The ionization potential is 7.43 eV for manganese (Mn), 17.42 eV for fluorine (F), 5.58 eV for lanthanum (La) and 7.34 eV for tin (Sn).